{"formula": "MnPd3O6", "sg": "Cmmm", "xc": "r²SCAN+U", "incompressibility [GPa]": 198}
{"formula": "W2MoS6", "sg": "P-6m2", "xc": "r²SCAN+rVV10", "VB1–VB2 splitting [eV]": 0.08}
{"formula": "CsRb2CrCl8", "sg": "P2/m", "xc": "r²SCAN+U+rVV10", "formation energy per atom [eV/atom]": -1.60}
{"formula": "FeNiAs6", "sg": "C2/m", "xc": "r2SCAN meta-GGA", "shortest Fe–As bond length [angstrom]": 2.31, "shortest Ni–As bond length [angstrom]": 2.36}
{"formula": "Sr3Pd2Cu2Ge4", "sg": "Immm", "xc": "r2SCAN meta-GGA", "interband contribution to ε2 at 0.5 eV": 25, "interband contribution to ε2 at 0.75 eV": 28, "interband contribution to ε2 at 1 eV": 21, "interband contribution to ε2 at 1.25 eV": 26, "interband contribution to ε2 at 1.5 eV": 23, "interband contribution to ε2 at 2 eV": 8.8}
{"formula": "CsIn2VCl6", "sg": "P2_1/c", "xc": "r²SCAN+U+rVV10", "calculated smallest direct gap [eV]": 0.35}
{"formula": "Ag6AlF12", "sg": "R-3", "xc": "r2SCAN meta-GGA", "incompressibility [GPa]": 67}
{"formula": "bismuth dioxide", "sg": "C2/c", "case": "+3% (001) biaxial strain", "xc": "r2SCAN meta-GGA", "half-trace of the in-plane stress tensor (compression negative) [GPa]": 4.659}
{"formula": "Ni4Pd3", "sg": "I4/mmm", "xc": "PET-OMat-S (machine-learned potential)", "atomic volume [Å³/atom]": 12.8}
{"formula": "Ag2AuPS4", "sg": "Fmm2", "case": "holes", "xc": "HSE06 + spin-orbit coupling", "300 K Seebeck coefficient when doped to 1e+18 carriers per cubic centimeter [μV/K]": 521, "300 K Seebeck coefficient when doped to 1e+19 carriers per cubic centimeter [μV/K]": 326, "300 K Seebeck coefficient when doped to 1e+20 carriers per cubic centimeter [μV/K]": 159, "300 K Seebeck coefficient when doped to 1e+21 carriers per cubic centimeter [μV/K]": 83}
{"formula": "calcium fluoride", "sg": "Fm-3m", "case": "[111] axis strained uniaxially by +1%", "measured": "unstrained CaF2 (Fm-3m): smallest direct gap = 12.1 eV (far-UV reflectance)", "xc": "HSE06 hybrid DFT", "calculated lowest direct bandgap [eV]": 9.582, "harmonic average of the effective mass of holes over crystal directions [m₀]": 1.956, "E(ε) − E(0) [meV per atom]": 0.360, "tension-positive uniaxial stress [GPa]": 0.834}
{"formula": "Y5Ni6In11", "sg": "Cmmm", "xc": "r2SCAN meta-GGA", "density of states at the Fermi level [per eV per atom]": 0.41}
{"formula": "Sc4NiRu2In", "sg": "R-3m", "xc": "r2SCAN meta-GGA", "Vzz(Ni) [×10²¹ V/m²]": 1.67, "Ni quadrupolar asymmetry parameter ηQ": 0.00, "absolute value of the nuclear quadrupole coupling constant of nickel [MHz]": 6.55, "max. NQR freq. (Ni) [MHz]": 3.27, "Vzz(Ru) [×10²¹ V/m²]": -1.00, "Ru quadrupolar asymmetry parameter ηQ": 0.00}
{"formula": "TlMnSe2", "sg": "R-3m", "xc": "r2SCAN meta-GGA", "absorption cross section per particle volume (C_abs/V) for a small sphere immersed in water, 400 to 700 nm [μm²/μm³]": 15, "absorption cross section per particle volume (C_abs/V) for a small sphere immersed in water, 700 to 1350 nm [μm²/μm³]": 14}
{"formula": "Ge3Te2Se", "sg": "P3m1", "case": "(10-10) surface, ending in half a plane of GeTe over GeTe, from the bulk band edges", "xc": "r²SCAN+rVV10", "surface ionization potential (IP) [eV]": 4.75}
{"formula": "Yb2Te5O13", "sg": "P-1", "measured": "volume = 15.00 Å³/atom (diffraction)", "xc": "r2SCAN meta-GGA", "atomic volume [Å³/atom]": 15.2}
{"formula": "Ti4ZnRh", "sg": "P4/nmm", "case": "[110] axis strained uniaxially by +0.75%", "xc": "r2SCAN meta-GGA", "lattice constant a [angstrom]": 3.057, "lattice parameter c [angstrom]": 20.18, "density ρ [g/cm3]": 6.335, "⟨dNN⟩ [angstrom]": 2.705, "minimum first-shell distance around Ti [angstrom]": 2.673, "maximum distance from Ti to its first-shell neighbors [angstrom]": 3.496}
{"formula": "AgGa4Al", "sg": "C2/c", "xc": "r2SCAN meta-GGA", "optical dielectric constant (real part, 633 nm)": -38, "optical dielectric constant (imaginary part, 633 nm)": 28}
{"formula": "AcHgO6I", "sg": "P312", "case": "+1.5% (0001) biaxial strain", "xc": "r2SCAN meta-GGA", "atomic volume [Å³/atom]": 15.9}
{"formula": "Cs4Bi3O2F15", "sg": "Pmm2", "case": "(110) slab", "xc": "r2SCAN meta-GGA", "surface ionization potential (IP) [eV]": 8.06}
{"formula": "CaPdTe", "sg": "P6_3/mmc", "xc": "r²SCAN + spin-orbit coupling", "remark": "The undoped crystal's own electrons and holes change the coefficient by 10 μV/K or more up to 10¹⁸ per cm³ at 300 K, up to 10¹⁹ at 600 K and up to 10²⁰ at 900 K, and the second set's often at heavier doping and lower temperature too. Those values hang on the gap, and on giving electrons and holes the same relaxation time. r2SCAN usually makes a gap too narrow. HSE06 gives these bands a gap of 0.14 eV", "thermopower S (undoped, T = 300 K) [μV/K]": -34, "thermopower S (undoped, T = 600 K) [μV/K]": 29, "thermopower S (undoped, T = 900 K) [μV/K]": 51}
{"formula": "Ca2CdAs2", "sg": "Cmc2_1", "case": "conduction electrons", "xc": "HSE06 + spin-orbit coupling", "600 K Seebeck coefficient when doped to 1e+18 carriers per cubic centimeter [μV/K]": -422, "600 K Seebeck coefficient when doped to 1e+19 carriers per cubic centimeter [μV/K]": -251, "600 K Seebeck coefficient when doped to 1e+20 carriers per cubic centimeter [μV/K]": -145, "600 K Seebeck coefficient when doped to 1e+21 carriers per cubic centimeter [μV/K]": -67}
{"formula": "Li2CoSi2O6", "sg": "Fdd2", "xc": "r²SCAN+U", "effective mass of holes in the b direction [m₀]": 27}
{"formula": "Zn4(P2S6)3", "sg": "C2/m", "case": "S vacancy (VS), on the 4i (0.4, 0, 0.12) site", "xc": "r²SCAN+rVV10 with HSE06 band edges", "remark": "further charges may be stable; From another starting structure this defect rearranged the whole cell, so a lower form exists, its energies are upper limits, and its levels may be wrong", "E_ZPL (hole capture, initial charge -1) [eV]": 2.19, "Franck-Condon shift dFC for capture of a hole by a center of charge -1 [eV]": 1.46, "mean phonon energy ħω for hole capture at q = -1 [meV]": 13, "S (Huang–Rhys, lower bound) for h⁺ capture at q = -1": 108.3, "classical barrier for nonradiative hole capture in charge state -1 [eV]": 0.09, "peak photon energy emitted if hole capture by the -1 charge state is radiative [eV]": 0.73}
{"formula": "rock-salt calcium selenide", "case": "conduction electrons", "xc": "r²SCAN + spin-orbit coupling", "600 K Seebeck coefficient when doped to 1e+18 carriers per cubic centimeter [μV/K]": -586, "600 K Seebeck coefficient when doped to 1e+19 carriers per cubic centimeter [μV/K]": -388, "600 K Seebeck coefficient when doped to 1e+20 carriers per cubic centimeter [μV/K]": -199, "600 K Seebeck coefficient when doped to 1e+21 carriers per cubic centimeter [μV/K]": -62}
{"formula": "Sr3CaZn2", "sg": "P4mm", "xc": "r2SCAN meta-GGA", "C11 [GPa]": 46.3, "C12 [GPa]": 8.1, "C13 [GPa]": 11.2, "C33 [GPa]": 37.1, "C44 [GPa]": 12.4, "C66 [GPa]": 15.6}
{"formula": "CsS2O4", "sg": "P2_1/c", "xc": "r²SCAN + spin-orbit coupling", "spin-orbit-induced spin splitting in the valence band [meV]": 0.00, "spin-splitting parameter α of the valence band [eV Å]": 0.00, "conduction band spin-splitting energy [meV]": 0.00, "k-linear conduction-band spin-splitting coefficient [eV Å]": 0.00}
{"formula": "CaCd2Sb2", "sg": "P-3m1", "xc": "r²SCAN + spin-orbit coupling", "remark": "The undoped crystal's own electrons and holes change the coefficient by 10 μV/K or more up to 10¹⁸ per cm³ at 600 K and up to 10¹⁹ at 900 K, and the second set's often at heavier doping and lower temperature too. Those values, of which some even have their sign reversed, hang on the gap, and on giving electrons and holes the same relaxation time. r2SCAN usually makes a gap too narrow. HSE06 gives these bands a gap of 0.56 eV", "intrinsic Seebeck coefficient along the a axis at 300 K [μV/K]": -204, "intrinsic Seebeck coefficient along the a axis at 600 K [μV/K]": -233, "intrinsic Seebeck coefficient along the a axis at 900 K [μV/K]": -206, "intrinsic Scc(300 K) [μV/K]": 309, "intrinsic Scc(600 K) [μV/K]": 286, "intrinsic Scc(900 K) [μV/K]": 228}
{"formula": "K3Ca2PaSe6", "sg": "C2/m", "xc": "r²SCAN + spin-orbit coupling", "spin-orbit-induced spin splitting in the valence band [meV]": 0.00, "spin-splitting parameter α of the valence band [eV Å]": 0.00, "conduction band spin-splitting energy [meV]": 0.00, "k-linear conduction-band spin-splitting coefficient [eV Å]": 0.00}
{"formula": "copper selenophosphate", "sg": "P-43m", "xc": "r2SCAN meta-GGA", "density of states N(E) averaged over approximately EF ± 0.2 eV [states/eV per atom]": 0.323}
{"formula": "Zr3RhPdAuZn3", "sg": "P-6", "xc": "r2SCAN meta-GGA", "absolute value of the nuclear quadrupole coupling constant of zinc [MHz]": 7.53, "max. NQR freq. (Zn) [MHz]": 1.99}
{"formula": "Ba3IrC3N3", "sg": "P6_3/m", "case": "(0001) slab, 5.7 Å thick film", "xc": "DFT (PBEsol)", "calculated lowest direct bandgap [eV]": 0.666}